First-principles data

Q: What does DFT (PBEsol) give for the (100) surface of Ba5SSe4 (space group Immm) (4.6 Å film)?
A: The calculated smallest direct gap is 2.457 eV.

Task: estimate the DFT (PBEsol) result for NaGeP (space group P6_3mc).
Answer: calculated smallest direct gap 1.338 eV

Task: estimate the DFT-LDA result for AlGa3Se4F4 (space group P3m1) (on the lattice of AlGa3S4F4).
Answer: calculated smallest direct gap 2.779 eV

Task: estimate the PBE0 result for SrCsCO3F (space group P-6m2).
Answer: calculated smallest direct gap 6.824 eV

Task: estimate the r2SCAN meta-GGA result for YbKO2 (space group R-3m) (remark: 4f levels left out).
Answer: calculated smallest direct gap 4.811 eV

Q: What does r2SCAN0 give for CSe2 (carbon diselenide) (space group P4_2/mnm) (under 1.5 GPa)?
A: The calculated smallest direct gap is 3.303 eV.

Q: What does GW (G0W0 from HSE06) give for BiNS2F6 (space group Cmmm) ([100]–[010] shear strain: +1.5%)?
A: The calculated smallest direct gap is 5.645 eV.

Task: estimate the r2SCAN+rVV10 result for Cd3GeI8 (space group R-3m) ((0001)-plane biaxial strain: +0.5%).
Answer: calculated smallest direct gap 2.588 eV

Q: What does GW (G0W0 from HSE06) give for Ga3AlP2Sb2 (space group Cmm2) (+4.5% uniaxial strain along [001], other dimensions held)?
A: The calculated smallest direct gap is 0.923 eV.

Q: What does CAM-B3LYP give for GaTlCl2F4 (space group C2/m)?
A: The calculated smallest direct gap is 5.656 eV.

Q: What does evGW0@PBEsol give for RbBa2TaO5 (space group Immm) (+1.6% biaxial strain in the (010) plane, other dimensions held)?
A: The calculated smallest direct gap is 4.721 eV.

In the lab, PbI2 (P63mc) shows an optical gap of 2.58 eV (nanostructure, 3 layers, 3 nm, 4 K, exciton photoluminescence peak wavelength).
Q: What does DFT-LDA give for a two-dimensional crystal of 4H-plumbous iodide (thickness of 2 layers)?
A: The calculated smallest direct gap is 2.327 eV.